DFT results

| Crystal | Space group | Case | Functional | Result |
|---|---|---|---|---|
| silver copper tantalum sulfide (AgCu2TaS4) | #111 | (0 0 1) surface, outermost layer half a plane of Ag, subsurface 2 S | r²SCAN | surface energy γ 0.4 J/m² |
| iron silicide (Fe5Si) | #164 | - | GGA-PBEsol | ħω_p (majority spin) 2.4 eV; Fermi-level DOS of majority-spin electrons 0.26 per eV per atom; e–ph coupling parameter λ_maj of majority-spin electrons 0.15; spin-resolved λ_tr for the majority channel 0.16; minority-spin plasma energy 2.2 eV; N(E_F) for minority spin 0.47 per eV per atom |
| lanthanum platinum copper arsenide (La2Pt4CuAs3) | #115 | - | r²SCAN | DOS at E_F with SOC 0.42 per eV per atom |
| NiMn3O8 | R-3m | - | r²SCAN+U | magnetic moment 0.0 Bohr magnetons per atom |
| S2Se12Si7 | #122 | - | HSE | magnetic moment 0.0 Bohr magnetons per atom |
| ilmenite CdSnO3 | R-3 | - | G0W0 from r²SCAN | hole Fermi-surface complexity factor from one-shot GW 7.6; G0W0 hole effective mass along the lightest direction 1.93 m_e; G₀W₀ quasiparticle hole mass in the direction of largest mass 5.03 m_e; assured Fermi surface complexity factor for holes from G0W0 4.9; assured DOS mass m_d* for holes from G₀W₀ 8.70 m_e |
| Li4N6Si2Sr3 | #12 | site: Sr1 | PBEsol ΔSCF, scaled to measurement | estimated lowest 4f→5d absorption energy of Ce³⁺ 2.55 eV |
| Na2SSe3Ta2 | #156 | - | r²SCAN | volume per atom 20 Å^3/atom |
| strontium tellurate (SrTeO4) | #60 | - | r²SCAN | Pugh's ratio B/G 3.07; P-wave velocity V_P 4.88 km/s; transverse acoustic velocity 2.32 km/s; average speed of sound 2.61 km/s; Debye temp. 313 K; minimum lattice thermal conductivity 0.86 W/m-K |
| BaZn(CN2)2 | Pbca | at 300 K | r²SCAN | isochoric heat capacity per unit volume 1.86 MJ/(m³ K) |
| La3Rh4Bi2Sb2 | P-3m1 | - | r²SCAN | Sb 5p PDOS per atom integrated over occupied states 3.5; occupied Sb 5p band center relative to the Fermi level -3.00 eV |
| CuEuFSe | #129 | - | r²SCAN | CBM effective mass 0.27 m_e |